Computed values

* Y4PS3 [Pm-3m]: PBEsol (remark: doubtful) mixing enthalpy with respect to Fm-3m YS and Fm-3m YP -42.79 meV/atom
* BeAl2GeO6 [Pmn21]: r2SCAN net magnetic moment μ 0.0 μB/atom
* half-Heusler ZnLiP, at 6 GPa: PBEsol calculated band gap E_g 1.0 eV; vs experiment: ZnLiP (F-43m) at ambient pressure: band gap = 2.04 eV (direct)
* Lu2CaH4O2 [Imm2]: HSE06 calculated band gap E_g 3.6 eV
* AuTeI [P21/c]: HSE06 calculated band gap E_g 1.0 eV; vs experiment: optical gap = 0.9 eV (approximate value, spectral reflectance)
* Ta2SrN4 [P2/m]: r2SCAN theoretical density 8.24 g/cc, energy relative to competing phases 56 meV/atom, E_coh 6.52 eV/atom
* wurtzite ZnO [P63mc], -1% biaxial strain in the (0001) plane: HSE06 calculated E_g^dir 2.507 eV; vs experiment: unstrained ZnO (P63mc): band gap = 3.2 eV (bulk)
* ScCsO2 [P63/mmc]: r2SCAN formation energy from the elements -2.8 eV/atom
* corderoite (Hg3S2Cl2) [I213]: r2SCAN calculated band gap E_g 2.4 eV; vs experiment: band gap = 2.56 eV (indirect)
* TaTi2HfSi8 [Pm]: SCAN DOS within ~0.4 eV of E_F 0.342 states/eV per atom
* wurtzite ZnS, -3% uniaxial strain along [1-100]: PET-OMAD-S (machine-learned potential) strain energy per atom 5.171 meV/atom, uniaxial stress σ (positive in tension) -2.786 GPa
* HgK2O2 [I4/mmm]: HSE06@PBE calculated band gap E_g 3.6 eV
* C [Fd-3m], at 12 GPa: PBE0@PBE calculated band gap E_g 6.0 eV; vs experiment: C (diamond, Fd-3m) at ambient pressure: band gap = 5.5 eV (bulk)
* B2 PdCu: PBE (remark: doubtful) DOS within ~0.2 eV of E_F 0.667 states/eV per atom
* CrNiCsBr6 [F-43m]: PBE theoretical density 4.37 g/cc, energy relative to competing phases 235 meV/atom, E_coh 2.67 eV/atom, total DOS at the Fermi energy 0.21 per eV per atom
* GeClF [P21]: r2SCAN+rVV10 theoretical density 3.28 g/cc, energy relative to competing phases 30 meV/atom, E_coh 3.65 eV/atom
* AlBP2 [P3m1], -3% uniaxial strain along [1-100]: PET-OMat-S (machine-learned potential) mean atomic volume 16 Å3/atom
* MgH2F10B2 [P21/c]: r2SCAN+rVV10 mean atomic volume 11 Å3/atom
* KCuC2O6 [R-3]: r2SCAN formation energy from the elements -1.4 eV/atom
* ordered ZnTe0.5S0.25Se0.25 [Amm2]: PBE+D3 average electron effective mass 0.11 m_0
* silver subfluoride (Ag2F) [P-3m1], +2% uniaxial strain along [1-100]: MACE-MPA-0 (machine-learned potential) (remark: without LO-TO splitting) highest-frequency Γ mode without LO–TO splitting 242 cm-1
* NiSi2 [Fm-3m], at 4 GPa: PET-OMAD-S (machine-learned potential) lowest zone-center optical phonon frequency (negative if imaginary) 331.0 cm-1
* GaInS3 [R32]: vdW-DF-cx calculated E_g^dir 0.623 eV; vs experiment: GaInS3 (P61): band gap = 2.73 eV (imaging spectroscopic ellipsometry)
* TlMn2AsTe [Cmcm]: HSE06 calculated band gap E_g 1.3 eV